Computed values

Q: What does LDA give for Cs2 F6 P1 Rb1 in No. 225?
A: The volume is 18 Å³ per atom.

Q: What does r²SCAN give for S5 Sc6 Se1 in No. 12?
A: The volume is 18 Å³ per atom.

Q: What does r2SCAN+U give for Mo1 Na1 O5 P1 in No. 15?
A: The volume is 12 Å³ per atom.

Q: What does r2SCAN+rVV10 give for Fr3 O8 Rb2 in No. 12?
A: The volume is 25 Å³ per atom.

Task: estimate the r²SCAN result for Be1 Mg3 S3 Te1 in No. 8.
Answer: volume 23 Å³ per atom

Q: What does r2SCAN+rVV10 give for Cs1 Eu1 P1 Se4 in No. 11?
A: The volume is 31 Å³ per atom.

Task: estimate the PET-OMAD-S+D3(BJ) (machine-learned potential) result for Mg2Ga2S5 in P-3m1.
Answer: volume 19 Å³ per atom

Task: estimate the r²SCAN result for Au1 F3 Zn1 in No. 2.
Answer: volume 13 Å³ per atom

Task: estimate the r²SCAN result for Au3 Sb2 in No. 15.
Answer: volume 24 Å³ per atom

Q: What does r²SCAN give for Ac1 La1 Rh4 in No. 216?
A: The volume is 19 Å³ per atom.

Task: estimate the SevenNet-l3i5+D3(BJ) (machine-learned potential) result for C$_5$H$_8$BrIN$_2$OTe in No. 2.
Answer: volume 13 Å³ per atom

Task: estimate the r²SCAN result for La1 Li1 S2 in No. 166.
Answer: volume 23 Å³ per atom

Q: What does GGA-PBEsol give for BaPdAgBiSb in Pma2 (at 4.5 GPa)?
A: The volume is 24 Å³ per atom.

Q: What does r²SCAN give for Ho3 Ru4 Si12 in No. 64?
A: The volume is 16 Å³ per atom.

Q: What does GGA-PBEsol give for ordered Hf$_{0.5}$Ti$_{0.5}$Ta$_2$ in No. 216?
A: The volume is 19 Å³ per atom.

Q: What does HISS+SOC give for Bi1 Ca2 Na2 Sb1 in No. 99?
A: The volume is 36 Å³ per atom.

Task: estimate the HSE result for Nb1 Rh1 in No. 10 (external pressure of 3 GPa).
Answer: volume 15 Å³ per atom
Experimentally, Nb1 Rh1 (P4/mmm) at ambient pressure has a volume of 15.38 Å³/atom (diffraction).

Q: What does PET-MAD-S 1.6 (machine-learned potential) give for Ba1 C4 Mg1 in No. 65?
A: The volume is 19 Å³ per atom.

Q: What does GGA-PBEsol give for N1 Ni1 Sr1 in No. 62?
A: The volume is 17 Å³ per atom.

Task: estimate the r2SCAN+U result for Cs2U3PuO12 in R-3m.
Answer: volume 20 Å³ per atom

Q: What does r²SCAN give for Np1 O3 Ra1 in No. 74?
A: The volume is 18 Å³ per atom.

Q: What does GAM give for CuSnBi in F-43m (at 1.5 GPa)?
A: The volume is 26 Å³ per atom.

Task: estimate the PET-MAD-S 1.6 (machine-learned potential) result for ordered Mg$_{0.5}$Hg$_{0.5}$Te in No. 31 (external pressure of 1 GPa).
Answer: volume 34 Å³ per atom

Q: What does HSEsol give for Co1 Mn1 in No. 51 ((001)-plane biaxial strain: +1%)?
A: The volume is 10 Å³ per atom.

Q: What does r²SCAN give for Cu5 Pt5 Sr2 in No. 47?
A: The volume is 17 Å³ per atom.

Task: estimate the r2SCAN+U result for Ba15 Cu8 O48 Pd1 W8 in No. 25.
Answer: volume 14 Å³ per atom

Task: estimate the GGA-PBEsol result for TiC in P63/mmc (at 2 GPa).
Answer: volume 10 Å³ per atom
When TiC (Fm-3m) at ambient pressure is measured, the volume is 10.13 Å³/atom (diffraction).

Task: estimate the r²SCAN result for Ho1 O4 Pr1 Rb2 in No. 10.
Answer: volume 18 Å³ per atom

Task: estimate the HSE06+D3 result for TeAsCl in P3m1.
Answer: volume 27 Å³ per atom

Task: estimate the HSE result for WGeSi in Cmmm.
Answer: volume 14 Å³ per atom

Task: estimate the r2SCAN+rVV10 result for C$_{10}$H$_5$BrCl$_2$N$_2$ in No. 4.
Answer: volume 13 Å³ per atom
In the lab, it shows a volume of 13.20 Å³/atom (110 K, diffraction).

Q: What does r²SCAN give for Fe3 Hf1 O8 in No. 71?
A: The volume is 11 Å³ per atom.